Compound	Symmetry	Case	Theory	Remark	low-frequency dielectric constant	lab value
CsICl6	No. 166	-	r2SCAN+D3(BJ)-ATM	-	8.0	-
Zn2NCl	No. 33	-	r²SCAN	-	18.2	-
MnBPO	No. 26	-	r2SCAN+U and HSE06	-	15.6	-
WMo2O6	P42/mnm	-	r2SCAN+U and PBEsol+U	-	18.0	-
Ba3SeS2	No. 164	-	r2SCAN and r2SCAN+rVV10	-	12.4	-
MgAl2TeSe3	No. 1	-	r2SCAN and r2SCAN+rVV10	-	7.8	-
Bi4Se3S3	Pmc21	-	r2SCAN and r2SCAN+rVV10	-	70.7	-
Fe2TiSi	Fm-3m	-	r²SCAN	-	49.1	-
Nb2Ir2InSb	No. 122	-	r²SCAN	-	30.7	-
BiCuO2	C2/m	-	r²SCAN	-	26.7	-
brucite Mg(OH)2	-	-	B3LYP	-	6.2	static permittivity 8.9 (brucite)
BaO4Br2	Ccce	-	r²SCAN	-	6.1	-
Cs2TeI6	Fm-3m	-	r2SCAN and r2SCAN+rVV10	-	8.9	-
Ba2HgS5	No. 62	-	r2SCAN and r2SCAN+rVV10	-	8.9	-
MgHgCd2Se4	I-42m	-	r2SCAN and r2SCAN+rVV10	-	11.1	-
RaZrO3	No. 221	-	r²SCAN	-	48.5	-
CsFe(HPO4)F2	No. 20	-	r2SCAN+U and HSE06	-	9.3	-
alpha-Li3AlF6	-	-	r²SCAN	-	7.2	-
Sr2MgBiP	No. 36	-	r2SCAN and r2SCAN+rVV10	-	16.6	-
Dy3WO6(BO3)	No. 173	-	r²SCAN	-	14.9	-
Rb2CuV2O4(PO4)2	No. 14	-	r2SCAN and HSE06	-	8.1	-
BiTaO4	No. 15	-	PBEsol	-	45.3	BiTaO4 (phase not stated): static permittivity 43.5 (ceramic, microwave frequency)
Ca3BAsO3	P63/mmc	-	r2SCAN+D4	-	12.6	-
wurtzite BeO	P63mc	-	r²SCAN	-	7.3	static permittivity 6.7 (ceramic)
ordered Mg0.5Zn0.5Te	No. 160	-	r2SCAN and r2SCAN+rVV10	-	8.9	-
KCNS	No. 57	-	PBEsol	-	6.2	static permittivity 7.9 (295 K, dielectric measurement at 2 MHz)
Ca3Mn2Si4O14	No. 15	-	r2SCAN+U and HSE06	-	11.1	-
ordered AlP0.5As0.5	No. 156	+3% uniaxial strain along [0001]	PBEsol	-	11.2	-
ordered MgSnSe1.5Te0.5	No. 8	on the lattice of Mg2Pb2Se3Te	PBEsol	doubtful	79.2	-
Mg4Nb2O9	P-3c1	-	r2SCAN+rVV10	-	12.9	static permittivity 11 (corundum structure, microwave range)
CsBaN3O6	No. 146	on the lattice of CsCaN3O6	r²SCAN	-	5.9	-
Ca3SeF3	No. 148	-	r²SCAN	-	10.8	-